Sr$_2$PCl [R$\bar{3}$m] by r²SCAN → ε$_∞$ (r2SCAN) 4.83
MoTi$_2$N$_3$ [I4/mmm] by GGA-PBEsol (remark: without LO-TO splitting) → highest optical phonon frequency at Γ 610 cm^-1
RbK3H4 [Pm-3m] by HSE06@PBE → calculated bandgap 4.14 eV
ZnSe, biaxial ε$_∥$ = +0.75%, (001) plane by PET-MAD-S 1.6 (machine-learned potential) → strain energy E$_s$ 0.707 meV per atom, average in-plane stress (tensile positive) 0.627 GPa
half-Heusler MgAgSb by DFT-LDA → enthalpy of formation -0.27 eV per atom
PbHSCl [C2/m] by r2SCAN+rVV10 → mass per unit volume 5.16 g cm⁻³, energy above the convex hull of competing phases 26 meV per atom, cohesive energy per atom 3.21 eV per atom
Rb2Pt2Sn [P-3m1] by r²SCAN → mean atomic volume 40.3 Å3/atom
Mn$_2$SiTe$_4$ [Pccm] by r2SCAN+rVV10 → mass per unit volume 4.92 g cm⁻³, energy above the convex hull of competing phases 36 meV per atom, cohesive energy per atom 3.44 eV per atom
Ca$_3$Ga$_2$N$_4$ [C2/c] by r2SCAN+rVV10 → enthalpy of formation -0.99 eV per atom
CaCrF$_4$ [I4/mcm], double counting: following, kelvin: 600 by PBEsol+DMFT at 600 K → smaller of the magnetic-ion shares of the valence and conduction band edge states in DMFT, taken as 0 when no gap exists or a wide band sets it 91 %, average long-lived magnetic moment of the Cr atoms from DMFT 3.9 Bohr magnetons
half-Heusler ZrPtSn by PET-OMAD → isochore slope dP/dT at 300 K computed with a machine-learned force field 3.23 MPa/K
CdCuP [P63/mmc] by r²SCAN → calculated bandgap 0.00 eV
Al$_3$NP$_2$ [P3m1], biaxial ε$_∥$ = +1.6%, (11$\bar{2}$0) plane by PET-OMat-S (machine-learned potential) → mean atomic volume 17.5 Å3/atom
EuHfO$_3$ [R$\bar{3}$c] by GGA-PBE → calculated bandgap 0.24 eV
PbF$_2$ [Fm$\bar{3}$m] by PET-OMAD-S (machine-learned potential) → longitudinal wave speed c$_L$ in a polycrystal 3.425 km s⁻¹, shear sound speed (polycrystalline) 1.551 km s⁻¹, Debye temperature from elastic constants 202.1 K; vs measured: longitudinal speed of sound = 3.431 km/s (fluorite, 300 K, Hill average of single-crystal elastic constants, ultrasonic pulse), transverse speed of sound = 1.72 km/s (fluorite, polycrystal), Debye temperature = 225 K (cubic, single crystal)
BaCO3 [R3m], +4.5% uniaxial strain along [0001], other dimensions held by GGA-PBEsol → calculated bandgap 4.36 eV
YNiBC [P4/nmm] by r²SCAN → enthalpy of formation -0.64 eV per atom
KTa$_3$S$_6$ [P$\bar{6}$2m] by r2SCAN, for the best-conducting or the mean polarisation → ħω at interband Im ε = 1 (best-conducting or mean polarization) 2.45 eV, lowest plasmon energy ħω_p (highest-conductivity or averaged polarization) 1.11 eV
Cu$_2$Al$_3$ [P$\bar{3}$m1] by r²SCAN → lowest principal value of ρ$_e$-ph at 300 K from the r2SCAN functional 6.19 μΩ cm, resistivity anisotropy ρ$_{max}$/ρ$_{min}$ (r2SCAN) 1.23, phonon-limited resistivity at 77 K from the Ziman formula (r2SCAN) 0.80 μΩ cm, r2SCAN relative temperature coefficient of the electron-phonon resistivity, d(ln ρ)/dT, at 300 K 0.388 % per K, Drude relaxation time at 300 K (r2SCAN) 19.3 fs, intraband plasma energy at the r2SCAN level 6.20 eV
CsCl-type AgCd by PET-OMat-S (machine-learned potential) → mean atomic volume 19.5 Å3/atom; vs measured: volume = 18.46 Å³/atom (diffraction)
NaReO$_4$ [I4$_1$/a] by r²SCAN → max(⟨m$_e$*⟩, ⟨m$_h$*⟩) 4.48 m0, electron–hole mass asymmetry (larger mean mass divided by smaller) 1.47
CoFe3O6 [Pna21] by r²SCAN → mass per unit volume 5.31 g cm⁻³, energy above the convex hull of competing phases 33 meV per atom, cohesive energy per atom 5.14 eV per atom
NaNCO [R3m], -1.5% biaxial strain in the (0001) plane by r²SCAN → cell parameter a 3.508 Å, cell parameter along the c axis 15.18 Å, mass per unit volume 2.003 g cm⁻³, avg. NN distance r$_{NN}$ 1.501 Å, minimum distance from N to its nearest neighbors 1.185 Å, maximum distance from N to its first-shell neighbors 1.185 Å; vs measured: unstrained NaNCO (F5_1 type, R3m): density = 1.937 g/cm³; unstrained NaNCO (R3m): a = 3.576, c = 15.1 Å
Ga4Se3S [P3m1] by PBE+D3(BJ) → calculated bandgap 0.90 eV
CsAgF$_4$ [I$\bar{4}$m2] by HSE → calculated bandgap 4.26 eV
Ge3Sn [P21/m], +1.6% biaxial strain in the (001) plane by LAK → calculated bandgap 0.00 eV
ThMn$_2$P$_2$ [I4/mmm] by r²SCAN → enthalpy of formation -0.95 eV per atom
Ga$_4$TeSe$_3$ [P3m1] by GW (G0W0@PBEsol) → calculated bandgap 1.14 eV
KBH$_4$ [F$\bar{4}$3m] by GGA-PBEsol → maximum longitudinal piezoelectric stress coefficient 0.18 C m⁻², maximum longitudinal piezoelectric coefficient d$_{33}$ 15.3 pC/N, g$_{33}$,max 392.2 mV m/N, largest shear piezoelectric strain constant 26.5 pC/N, hydrostatic piezoelectric coefficient d$_h$ 0.0 pC/N, max. k_t² 4.5 %
Cu$_2$S [Cmcm] by HSE (remark: without LO-TO splitting) → highest optical phonon frequency at Γ 402 cm^-1
Li$_2$AuI$_3$ [P$\bar{4}$2m] by HSE → calculated bandgap 3.01 eV
YAP (YAlO$_3$), temperature: 300 by Boltzmann equation in r2SCAN → r²SCAN-calculated mean κ$_{ph}$ at 300 K 11.4 W m⁻¹ K⁻¹, lattice contribution to the thermal conductivity along the least conducting axis at 300 K, calculated by solving the BTE with the r²SCAN functional 9.91 W m⁻¹ K⁻¹, max/min LTC anisotropy at 300 K (DFT-r2SCAN + BTE) 1.27, ⟨Γ/ω⟩ (phonon BTE, r2SCAN, 300 K) 1.5 %, wave-like tunneling fraction of the lattice thermal conductivity at 300 K from the Boltzmann transport equation with r2SCAN 5 %; vs measured: thermal conductivity = 11 W/(m K) (orthorhombic)